Simulation summary

We ran BEEF-vdW on Co6 Ta1 Ti1 in #25 and found that its magnetic moment is 0.70 μ_B/atom. When Zr2TaFe8Al in R3m is calculated with r²SCAN, the magnetic moment is 1.27 μ_B/atom. We ran GGA-PBEsol on F5 Fe1 Rb2 in #123 (uniaxial [001] strain of -3%) and found that its magnetic moment is 0.00 μ_B/atom. We ran r²SCAN on MnFePd2Ni4 in Pmm2 and found that its magnetic moment is 1.31 μ_B/atom. We ran SOGGA11 on Co1 Pt3 in #12 (parallel spin alignment) and found that its magnetic moment is 0.67 μ_B/atom. Experiment gives Co0.25Pt0.75 (Pm-3m) a saturation moment per atom of 0.7 μB. We ran r²SCAN+U on Li1 Mo1 O8 Sb2 in #65 and found that its magnetic moment is 0.00 μ_B/atom. We ran r²SCAN+rVV10 on As2 Cr2 Mn1 in #44 and found that its magnetic moment is 0.00 μ_B/atom. We ran r²SCAN on Ca2MgRhO6 in P21/c and found that its magnetic moment is 0.00 μ_B/atom.